1. SnGe2O6 in P-31m: HSE computed minimum vertical band gap 3.493 eV
2. YNiZn in Pmma: r²SCAN E_f -0.42 eV atom⁻¹
3. HfRhCuIn in F-43m: r²SCAN interband imaginary permittivity ε″ at 3 eV 15, interband imaginary permittivity ε″ at 5 eV 14
4. SrPdSn2 in Cmcm: r²SCAN N(E_F) including spin-orbit coupling 0.32 per eV per atom
5. BiZnF6 in R-3: r²SCAN shortest Zn–F distance 1.99 Å, shortest Bi–F distance 2.15 Å
6. cubic ZnS(110)/tetragonal BaMoO4(001) stack: r2SCAN+rVV10 W_sep 0.45 J/m^2, d_min (film–substrate) 2.01 Å, interfacial dipole 1.30 eV
7. Mg3CoPd2In3 in P-62m: r²SCAN number of 3d electrons per cobalt atom in filled states 7.9, DOS-weighted average of E − E_F over occupied Co 3d states -1.89 eV, number of 4d electrons per palladium atom in filled states 9.5, DOS-weighted average of E − E_F over occupied Pd 4d states -3.07 eV, number of 5s electrons per indium atom in filled states 1.3, DOS-weighted average of E − E_F over occupied In 5s states -5.82 eV
8. LaY3Co in C2/m: r²SCAN electric field gradient (EFG) V_zz at lanthanum nuclei 19.8 ×10²¹ V/m², η_Q(La) 0.12, abs(C_Q) for La 98.6 MHz, maximum lanthanum nuclear quadrupole resonance (NQR) frequency 21.1 MHz, electric field gradient (EFG) V_zz at cobalt nuclei -12.3 ×10²¹ V/m², η_Q(Co) 0.79
9. PtSn(NH3)4Cl6 in Cmce: r2SCAN+rVV10 electron DOS effective mass 1.4 m₀, effective density of states at the conduction band edge at 300 K 4e+19 cm⁻³, energy difference between the first and second conduction bands 0.60 eV, hole effective mass m_h* 45 m₀, density of states effective mass of holes 24 m₀, valence-band effective DOS at 300 K 3e+21 cm⁻³
10. Na2TiF6 in P-31m, neutral Ti_Na center, 27-atom supercell: GGA-PBEsol M_tot per cell 3 μ_B, maximum spin magnetic moment on a single atom 0.941 μ_B
11. cubic C(110)/half-Heusler TmNiSb(110) heterojunction: r2SCAN+rVV10 with HSE06 band edges (remark: 4f levels left out) valence band discontinuity ΔE_v (positive if higher in C) -1.06 eV, conduction band discontinuity ΔE_c (positive if higher in C) 3.86 eV
12. Y2ScInN4 in P4/mmm, (001) biaxial strain, ε = +1.5%: r2SCAN+D3(BJ) mean atomic volume 13.6 Å³ per atom
13. WSeS in P-3m1, (0001)-oriented surface, terminated by Se over W, Se and S: r2SCAN+rVV10 E_surf 0.21 J/m^2
14. C6H10O6 in C2, at 2 gigapascals: rVV10 mean atomic volume 8.0 Å³ per atom [measured: C6H10O6 (C2) at ambient pressure: volume 9.23 Å³/atom (296 K, diffraction)]
15. ZrRhAg2 in I4/mmm: SevenNet-l3i5 (machine-learned potential) mean atomic volume 17.8 Å³ per atom
16. C8H16B2CaN4 in Ccce: r2SCAN+rVV10 density of states effective mass of holes 3.0 m₀, valence-band effective DOS at 300 K 1.3e+20 cm⁻³, energy offset between the first and second valence bands 0.02 eV
17. SrGaN in P4/nmm: r2SCAN+D3(BJ) mean atomic volume 18.4 Å³ per atom
18. Yb3Pd4Ge4 in Immm: r²SCAN mean atomic volume 18.5 Å³ per atom
19. Rb2K2HgAs2 in R-3m: r2SCAN+rVV10 mean net atomic charge of Rb from Bader analysis 0.73 e, mean net atomic charge of K from Bader analysis 0.75 e, mean net atomic charge of Hg from Bader analysis -0.38 e, mean net atomic charge of As from Bader analysis -1.30 e
20. WTi2SiC4 in P3m1, (11-20)-oriented surface, slab thickness = 6.5 Å: SOGGA conduction band minimum below the vacuum level 3.75 eV
21. Cs4NaHf3H2F19 in P21/m: r²SCAN E_f -3.48 eV atom⁻¹
22. Mg2GeSiAs4 in I-4: r²SCAN c44 44.41 GPa, highest Γ-point phonon frequency of the simulation cell 385.2 cm^-1, Hill-averaged Poisson ratio 0.290, longitudinal sound velocity v_l (polycrystalline) 5.179 km s⁻¹, shear sound speed (polycrystalline) 2.815 km s⁻¹, Debye characteristic temperature from elastic data 323.8 K
23. Cr2F7 in Imma: r2SCAN+U θ_CW -35 K
24. In2Pb in C2/m: GGA-PBEsol density of electronic states g(E) within roughly 0.2 eV on either side of the Fermi level 0.440 states/eV per atom
25. Ti3Ta2Ge3 in P63/mcm: r²SCAN width of the hyperbolic region 0.00 eV, mean imaginary part of the interband dielectric function from 800 to 2500 nm 37
26. Ba2SrIn2As4 in C2/m: HSE06+SOC intrinsic thermopower at 600 K -262 μV/K, intrinsic thermopower at 900 K -190 μV/K
27. PtAuF6 in P-1: r²SCAN computed dE_g/d ln V -0.82 eV, computed slope of the minimum direct gap vs. ln(V/V_0) -0.94 eV, d ln μ/d ln V of the magnetic moment μ 0.11
28. Na3Rh2PuS6 in C2/m: HSE computed band gap 1.65 eV
29. β-Be3N2: r²SCAN hole eff. mass (ab plane) 1.0 m₀, hole mass parallel to the c-axis 1.9 m₀
30. Pb7SSe5Te in Cm, neutral Va_Pb center (site 5 of 7), 42 atoms per supercell, pure elements as reference: DFT-LDA (remark: doubtful: it includes the strain energy of another functional's geometry) E_f 2.30 eV
31. Li4CoSnO6 in C2: r2SCAN+SOC magnetocrystalline anisotropy K 0.080 MJ/m³, magnetic anisotropy energy (MAE) 0.054 meV per magnetic atom
32. C12H8Cl2FeN4 in P21/c: r2SCAN+rVV10 shortest C–H distance 1.08 Å, shortest C–N distance 1.16 Å, distance between nearest carbon atoms 1.39 Å, shortest Fe–N distance 2.14 Å, shortest Fe–Cl distance 2.44 Å